Computed values

compound	symmetry	case	expt.	functional	remark	result
K3BaHTe2	I4mm	-	-	r2SCAN	-	volume 35 Å3/atom
RaAgO2	P4/mmm	-	-	r2SCAN	-	O2 release energy 1.24 eV per molecule; mass of O2 liberated in step 1 per unit mass of starting material 1.5 %
Cs2Pt3Se4	Fmmm	-	-	an optimally tuned hybrid with spin-orbit coupling	-	calculated band-gap energy 2.4 eV
fcc calcium	-	(001) plane strained biaxially by -4.5%	unstrained Ca (Fm-3m): volume 43.63 Å³/atom (299 K, diffraction)	PET-OMAD-S (machine-learned potential)	-	volume 39 Å3/atom
sodium azide	C2/m	-	-	HSE06	-	calculated lowest direct bandgap 5.87 eV
3R-copper aluminum oxide	-	-	-	PET-OMAD-S (machine-learned potential)	-	Hill shear modulus 76.64 GPa; Young's modulus (Voigt–Reuss–Hill average) 201.3 GPa; single-crystal elastic constant C11 293.4 GPa; single-crystal elastic constant C12 80.34 GPa; single-crystal elastic constant C13 93.31 GPa; single-crystal elastic constant C33 570.8 GPa
LiF	Fm-3m	+0.5% uniaxial strain along [001]	-	PBE	-	electron band mass 0.81 m₀
Na2GeIrO6	R3	-	-	r2SCAN	-	density 5.70 g/cm3; energy relative to competing phases 8 meV atom⁻¹; cohesive energy Ec 4.47 eV per atom
LiMnTe2	I-42d	double counting: fixed, kelvin: 600	-	PBEsol+DMFT at 600 K with a fixed double counting, paramagnetic	-	energy gap from paramagnetic DMFT 0.0 eV; largest long-lived local moment along one axis in paramagnetic DMFT 4.0 μ_B; largest single-axis instantaneous local moment from dynamical mean-field theory 4.08 μ_B
zinc germanate	P4122	carriers: electrons	-	HSE06	-	smallest principal electron effective mass (HSE06) 0.28 m₀; me* (HSE06, heaviest direction) 0.29 m₀; HSE06 electron DOS mass 0.28 m₀; assured DOS mass md* for electrons from HSE06 0.28 m₀; n-type Fermi surface complexity factor Nv*K* from HSE06 1.0; assured HSE06 conduction-band complexity factor 1.0
GaAs, doped with 10^18 cm⁻³ Be, grown at 1000 °C with anion share 0 and 10^−3.5 bar of hydrogen, annealed at 350 °C	-	-	-	VASP (PBEsol with hybrid band edges)	in holes, at the solubility limit	common logarithm of the doping limit per cubic centimetre 19.69
PtCuBe2	Fm-3m	-	-	PBE	-	magnetization M 0.0 μ_B/atom
NaBeAlN2	P2/m	-	-	r2SCAN	-	volume 10 Å3/atom
Li2CdSiO4	I-4	-	-	r²SCAN+rVV10	-	calculated band-gap energy 3.4 eV
NaAgBa2O4	P4/mmm	-	-	HSE06	-	calculated lowest direct bandgap 2.38 eV
Na2(ClO4)Cl	P4/nmm	-	-	r²SCAN, of the electrons alone, at long wavelengths	-	refractive index 1.489; Δn 0.009